Compound, Symmetry, System, experiment, Theory, Remark, Result
Hf₂ZrSe, Cmcm, -, -, DFT (r2SCAN), -, number of electrons in occupied 5d states per Hf atom 3.2; normalized first moment of the occupied Hf 5d projected density of states about EF -2.08 eV; number of electrons in occupied 4d states per Zr atom 3.1; normalized first moment of the occupied Zr 4d projected density of states about EF -1.87 eV; number of electrons in occupied 4p states per Se atom 4.3; normalized first moment of the occupied Se 4p projected density of states about EF -6.12 eV
ordered Mg₀.₂₅Zn₀.₇₅O, P4̄3m, at 4 GPa, "Mg0.25Zn0.75O (alloy, P63mc): band gap = 3.83 eV (film, optical absorption)", DD-r²SCANH, -, calculated energy gap 3.97 eV
AuIrSe₂, R3̄m, -, -, DFT (LDA), -, wavenumber of the lowest-lying optical phonon at the Brillouin zone centre (negative if imaginary) 56.45 1/cm
Cu2Ga2Te3S, C2, electrons, -, r²SCAN+SOC, "The undoped crystal's own electrons and holes change the coefficient by 10 μV/K or more up to 10¹⁸ per cm³ at 900 K, and the second set's often at heavier doping and lower temperature too. Those values hang on the gap, and on giving electrons and holes the same relaxation time. r2SCAN usually makes a gap too narrow. HSE06 gives these bands a gap of 1.36 eV", "Seebeck coefficient (1e+18 cm⁻³ doping, 600 K) -418 uV/K; Seebeck coefficient (1e+19 cm⁻³ doping, 600 K) -250 uV/K; Seebeck coefficient (1e+20 cm⁻³ doping, 600 K) -132 uV/K; Seebeck coefficient (1e+21 cm⁻³ doping, 600 K) -69 uV/K"
Ca₈As₅H, I4̄, -, -, r²SCAN+rVV10, -, density-of-states mass of conduction electrons 3.7 m0; effective conduction band density of states (300 K) 1.8e+20 cm⁻³; splitting between the lowest and second-lowest conduction bands 0.16 eV; mh* 0.84 m0; hole density-of-states effective mass 1.6 m0; valence band effective density of states Nv at 300 K 5.1e+19 cm⁻³
Tl2CuZnF6, I4/mmm, -, -, r²SCAN+U, -, E_above_hull 5 meV per atom; density ρ 7.60 g cm⁻³; formation energy per atom including spin-orbit coupling -2.104 eV per atom
PtSeSO8, Cm, -, -, DD-r²SCANH, -, calculated energy gap 5.20 eV
cubic BaSnO3, Pm-3m, -, "electronic permittivity = 3.3 (single crystal, 298 K, flux-grown), refractive index = 1.94 (single crystal, at 1000 nm, melt-grown)", hybrid DFT (HSE06), -, ε∞ 4.12; optical index n 2.03; birefringence Δn 0.000; normal-incidence reflectance below the band gap 0.115; optical polarizability 8.58 Å³ per formula unit